{"compound": "PrSc3(BO3)4", "space_group": "C2/c", "method": "r²SCAN", "frequency of the highest phonon mode [cm-1]": 1427, "highest zone-center longitudinal optical phonon frequency [cm-1]": 1427, "average phonon wavenumber [cm-1]": 524, "θ_D (from mean phonon frequency) [K]": 1004, "max. phononic bandgap width [cm-1]": 218, "vibrational energy at 0 K [meV atom⁻¹]": 97.4}
{"compound": "Ba2ZrVO6", "space_group": "I4/mmm", "method": "r²SCAN+U", "frequency of the highest phonon mode [cm-1]": 777, "average phonon wavenumber [cm-1]": 301, "θ_D (from mean phonon frequency) [K]": 577, "max. phononic bandgap width [cm-1]": 111, "vibrational energy at 0 K [meV atom⁻¹]": 55.9, "heat capacity per unit mass at constant volume and 298 K [J g⁻¹ K⁻¹]": 0.399}
{"compound": "InGaAlSb3", "space_group": "Imm2", "method": "r²SCAN+rVV10", "frequency of the highest phonon mode [cm-1]": 329, "highest zone-center longitudinal optical phonon frequency [cm-1]": 329, "average phonon wavenumber [cm-1]": 154, "θ_D (from mean phonon frequency) [K]": 295, "max. phononic bandgap width [cm-1]": 61, "vibrational energy at 0 K [meV atom⁻¹]": 28.6}
{"compound": "ReCl3", "space_group": "R-3m", "method": "r²SCAN+rVV10", "frequency of the highest phonon mode [cm-1]": 399, "highest zone-center longitudinal optical phonon frequency [cm-1]": 399, "average phonon wavenumber [cm-1]": 208, "θ_D (from mean phonon frequency) [K]": 399, "max. phononic bandgap width [cm-1]": 33, "vibrational energy at 0 K [meV atom⁻¹]": 38.7}
{"compound": "CdZn4Te4Se", "space_group": "Imm2", "method": "r²SCAN+rVV10", "frequency of the highest phonon mode [cm-1]": 226, "highest zone-center longitudinal optical phonon frequency [cm-1]": 226, "average phonon wavenumber [cm-1]": 128, "θ_D (from mean phonon frequency) [K]": 245, "max. phononic bandgap width [cm-1]": 0, "vibrational energy at 0 K [meV atom⁻¹]": 23.8}
{"compound": "TiTe3O8", "space_group": "Ia-3", "method": "r²SCAN", "frequency of the highest phonon mode [cm-1]": 863, "average phonon wavenumber [cm-1]": 347, "θ_D (from mean phonon frequency) [K]": 666, "max. phononic bandgap width [cm-1]": 46, "vibrational energy at 0 K [meV atom⁻¹]": 64.6, "heat capacity per unit mass at constant volume and 298 K [J g⁻¹ K⁻¹]": 0.413}
{"compound": "YBi2O4Cl", "space_group": "P4/mmm", "method": "r²SCAN", "frequency of the highest phonon mode [cm-1]": 591, "highest zone-center longitudinal optical phonon frequency [cm-1]": 554, "average phonon wavenumber [cm-1]": 264, "θ_D (from mean phonon frequency) [K]": 506, "max. phononic bandgap width [cm-1]": 0, "vibrational energy at 0 K [meV atom⁻¹]": 49.0}
{"compound": "TbRh2Ge2", "space_group": "I4/mmm", "method": "r²SCAN", "frequency of the highest phonon mode [cm-1]": 281, "average phonon wavenumber [cm-1]": 164, "θ_D (from mean phonon frequency) [K]": 315, "max. phononic bandgap width [cm-1]": 30, "vibrational energy at 0 K [meV atom⁻¹]": 30.5, "heat capacity per unit mass at constant volume and 298 K [J g⁻¹ K⁻¹]": 0.230}
{"compound": "Cd5ZnO6", "space_group": "C2/m", "method": "r²SCAN", "remark": "may be too low, without LO-TO splitting", "frequency of the highest phonon mode [cm-1]": 500}
{"compound": "KYTe2", "space_group": "R-3m", "method": "r²SCAN+rVV10", "frequency of the highest phonon mode [cm-1]": 197, "highest zone-center longitudinal optical phonon frequency [cm-1]": 197, "average phonon wavenumber [cm-1]": 108, "θ_D (from mean phonon frequency) [K]": 208, "max. phononic bandgap width [cm-1]": 0, "vibrational energy at 0 K [meV atom⁻¹]": 20.2}
{"compound": "Sr3SnN", "space_group": "Pm-3m", "method": "r²SCAN+rVV10", "frequency of the highest phonon mode [cm-1]": 351, "average phonon wavenumber [cm-1]": 138, "θ_D (from mean phonon frequency) [K]": 264, "max. phononic bandgap width [cm-1]": 38, "vibrational energy at 0 K [meV atom⁻¹]": 25.6, "heat capacity per unit mass at constant volume and 298 K [J g⁻¹ K⁻¹]": 0.300}
{"compound": "SnMoO4", "space_group": "I4_1md", "method": "r²SCAN", "remark": "may be too low, without LO-TO splitting", "frequency of the highest phonon mode [cm-1]": 734}
{"compound": "Pb4ZrTi3O12", "space_group": "I4mm", "method": "r²SCAN", "frequency of the highest phonon mode [cm-1]": 859, "highest zone-center longitudinal optical phonon frequency [cm-1]": 835, "average phonon wavenumber [cm-1]": 300, "θ_D (from mean phonon frequency) [K]": 576, "max. phononic bandgap width [cm-1]": 44, "vibrational energy at 0 K [meV atom⁻¹]": 55.8}
{"compound": "HgP2", "space_group": "R3m", "method": "r²SCAN+rVV10", "frequency of the highest phonon mode [cm-1]": 539, "average phonon wavenumber [cm-1]": 202, "θ_D (from mean phonon frequency) [K]": 388, "max. phononic bandgap width [cm-1]": 131, "vibrational energy at 0 K [meV atom⁻¹]": 37.6, "heat capacity per unit mass at constant volume and 298 K [J g⁻¹ K⁻¹]": 0.253}
{"compound": "Cs2Sn(NH2)6", "space_group": "P-3", "method": "r²SCAN+rVV10", "frequency of the highest phonon mode [cm-1]": 3514, "average phonon wavenumber [cm-1]": 1073, "θ_D (from mean phonon frequency) [K]": 2059, "max. phononic bandgap width [cm-1]": 1835, "vibrational energy at 0 K [meV atom⁻¹]": 199.6, "heat capacity per unit mass at constant volume and 298 K [J g⁻¹ K⁻¹]": 0.580}
{"compound": "CaMgGe2O6", "space_group": "C2/c", "method": "r²SCAN", "frequency of the highest phonon mode [cm-1]": 904, "highest zone-center longitudinal optical phonon frequency [cm-1]": 886, "average phonon wavenumber [cm-1]": 396, "θ_D (from mean phonon frequency) [K]": 759, "max. phononic bandgap width [cm-1]": 159, "vibrational energy at 0 K [meV atom⁻¹]": 73.6}
{"compound": "MnTaWO6", "space_group": "P4_2nm", "method": "r²SCAN+U", "frequency of the highest phonon mode [cm-1]": 869, "average phonon wavenumber [cm-1]": 358, "θ_D (from mean phonon frequency) [K]": 687, "max. phononic bandgap width [cm-1]": 39, "vibrational energy at 0 K [meV atom⁻¹]": 66.6, "heat capacity per unit mass at constant volume and 298 K [J g⁻¹ K⁻¹]": 0.333}
{"compound": "AgCuVO4", "space_group": "I-4", "method": "r²SCAN", "frequency of the highest phonon mode [cm-1]": 823, "highest zone-center longitudinal optical phonon frequency [cm-1]": 809, "average phonon wavenumber [cm-1]": 330, "θ_D (from mean phonon frequency) [K]": 633, "max. phononic bandgap width [cm-1]": 249, "vibrational energy at 0 K [meV atom⁻¹]": 61.4, "measured": "AgCuVO4 (orthorhombic, Pnma): Debye temperature = 342 K (powder, calorimetric, relaxation calorimetry)"}
{"compound": "AgZnCr4S8", "space_group": "F-43m", "method": "r²SCAN", "frequency of the highest phonon mode [cm-1]": 389, "average phonon wavenumber [cm-1]": 230, "θ_D (from mean phonon frequency) [K]": 441, "max. phononic bandgap width [cm-1]": 11, "vibrational energy at 0 K [meV atom⁻¹]": 42.8, "heat capacity per unit mass at constant volume and 298 K [J g⁻¹ K⁻¹]": 0.488}
{"compound": "AgSnO(AsO4)", "space_group": "C2/c", "method": "r²SCAN", "frequency of the highest phonon mode [cm-1]": 895, "highest zone-center longitudinal optical phonon frequency [cm-1]": 879, "average phonon wavenumber [cm-1]": 358, "θ_D (from mean phonon frequency) [K]": 686, "max. phononic bandgap width [cm-1]": 180, "vibrational energy at 0 K [meV atom⁻¹]": 66.5}
{"compound": "Ag2Mg2TeO6", "space_group": "C2/m", "method": "r²SCAN", "frequency of the highest phonon mode [cm-1]": 736, "highest zone-center longitudinal optical phonon frequency [cm-1]": 736, "average phonon wavenumber [cm-1]": 359, "θ_D (from mean phonon frequency) [K]": 689, "max. phononic bandgap width [cm-1]": 0, "vibrational energy at 0 K [meV atom⁻¹]": 66.7}
{"compound": "Nd2Zr2O7", "space_group": "Fd-3m", "method": "r²SCAN", "frequency of the highest phonon mode [cm-1]": 763, "average phonon wavenumber [cm-1]": 319, "θ_D (from mean phonon frequency) [K]": 611, "max. phononic bandgap width [cm-1]": 91, "vibrational energy at 0 K [meV atom⁻¹]": 59.2, "heat capacity per unit mass at constant volume and 298 K [J g⁻¹ K⁻¹]": 0.377, "measured": "Debye temperature = 514 K (pyrochlore, powder, calorimetric, heat capacity)"}
{"compound": "CsCl-type TiRu", "method": "r²SCAN", "frequency of the highest phonon mode [cm-1]": 385, "average phonon wavenumber [cm-1]": 219, "θ_D (from mean phonon frequency) [K]": 420, "max. phononic bandgap width [cm-1]": 0, "vibrational energy at 0 K [meV atom⁻¹]": 40.7, "heat capacity per unit mass at constant volume and 298 K [J g⁻¹ K⁻¹]": 0.304}
{"compound": "Be2Ge2AsP3", "space_group": "C2", "method": "r²SCAN", "frequency of the highest phonon mode [cm-1]": 607, "highest zone-center longitudinal optical phonon frequency [cm-1]": 607, "average phonon wavenumber [cm-1]": 319, "θ_D (from mean phonon frequency) [K]": 613, "max. phononic bandgap width [cm-1]": 118, "vibrational energy at 0 K [meV atom⁻¹]": 59.4}